First-principles data

compound & symmetry & system & expt. & method & remark & result \\
\hline
NbSnPtTe₆ & R3, #146 & +2% biaxial strain in the (0001) plane, other dimensions held & - & HISS & - & D(E) averaged from about 0.2 eV below to about 0.2 eV above EF 0.344 states/eV per atom \\
FeAlGe & I4mm, #107 & - & - & DFT (PBEsol) & - & wavenumber of the lowest-lying optical phonon at the Brillouin zone centre (negative if imaginary) 202.8 cm^-1 \\
AcFeSiH & P4/nmm, #129 & - & - & r2SCAN meta-GGA & - & ρ_calc 7.10 g/cm^3; energy above the lowest-energy combination of other phases 20 meV per atom; atomisation energy per atom 4.33 eV per atom; DOS at EF 0.13 per eV per atom \\
CsC₂N₅ & C2/c, #15 & - & - & r2SCAN meta-GGA & - & E_form 0.05 eV per atom \\
Mn2NbO3(PO4) & Cm & - & - & r2SCAN+U & - & stiffness matrix element C44 54.9 GPa; stiffness matrix element C55 44.0 GPa; stiffness matrix element C66 31.5 GPa; stiffness matrix element C15 6.5 GPa; stiffness matrix element C25 17.8 GPa; stiffness matrix element C35 7.6 GPa \\
bismuth scandate & C2/c, #15 & electrons & - & HSE06+SOC & - & maximum S²σ/τ at room temperature 3.3 ×10¹⁰ W/(m K² s); maximum S²σ/τ at 600 K 9.0 ×10¹⁰ W/(m K² s); maximum S²σ/τ at 900 K 17 ×10¹⁰ W/(m K² s) \\
Mg₂RhAl₃ & R-3m, #166 & - & - & r2SCAN meta-GGA & - & nearest-neighbour Rh–Al distance 2.57 Å; nearest-neighbour Mg–Al distance 2.97 Å \\
V₂SiC & P6₃/mmc, #194 & - & - & r2SCAN meta-GGA & - & position of the reflectivity dip 410 nm; R at the reflectance dip 41 % \\
InPuSnBr₆ & P-31c, #163 & - & - & r2SCAN+rVV10 & - & net spin moment 0.56 μB per atom \\
dichromium triselenide & P-31c, #163 & +3% biaxial strain in the (0001) plane & unstrained Cr2Se3 (R-3): ordered moment = 2.6 μB (for Cr, 6.5 K, quoted from the magnetic structure study of Adachi et al.) & r2SCAN meta-GGA & - & D(E) averaged from about 0.4 eV below to about 0.4 eV above EF 0.160 states/eV per atom; spin polarization near the Fermi level 85.78 %; highest spin magnetic moment among all atomic sites 3.244 μB; energy difference ΔE with respect to the unstrained lattice 14.16 meV per atom; mean biaxial stress (tension positive) 3.628 GPa \\
germanium monotelluride & R3m, #160 & (0001)-oriented surface & - & r2SCAN+rVV10 & - & surface energy per unit area 0.08 J/m2 \\
C₄H₅N₃O₅ & P-1, #2 & - & - & r2SCAN+rVV10 & - & nearest-neighbour H–O distance 0.97 Å; nearest-neighbour H–N distance 1.03 Å; nearest-neighbour C–H distance 1.08 Å; nearest-neighbour C–O distance 1.22 Å; nearest-neighbour O–N distance 1.23 Å; nearest-neighbour C–N distance 1.32 Å \\
Sr4Hf3O10 & I4/mmm & Sr 3d core level, reference: strontium, in space group 225 & - & r2SCAN meta-GGA & - & binding energy below the valence band edge 132.03 eV; core-level shift -2.17 eV; initial-state term of the binding energy shift ΔEB -3.88 eV; screening contribution to the core-level shift 1.70 eV \\
nitrogen oxide trifluoride & Pa-3, #205 & - & - & r2SCAN meta-GGA & - & E_form -0.56 eV per atom \\
CuTaO3 & R-3 & electrons & - & r2SCAN+SOC & The undoped crystal's own electrons and holes change the coefficient by 10 μV/K or more up to 10¹⁸ per cm³ at 900 K, and the second set's often at heavier doping and lower temperature too. Those values hang on the gap, and on giving electrons and holes the same relaxation time. r2SCAN usually makes a gap too narrow. HSE06 gives these bands a gap of 2.93 eV & maximum S²σ/τ at room temperature 35 ×10¹⁰ W/(m K² s); maximum S²σ/τ at 600 K 42 ×10¹⁰ W/(m K² s); maximum S²σ/τ at 900 K 41 ×10¹⁰ W/(m K² s) \\
D022 VPd3 & I4/mmm & - & - & r2SCAN meta-GGA & - & optical reflectivity R at 450 nm 64 %; optical reflectivity R at 550 nm 59 %; optical reflectivity R at 633 nm 61 %; optical reflectivity R at 650 nm 62 % \\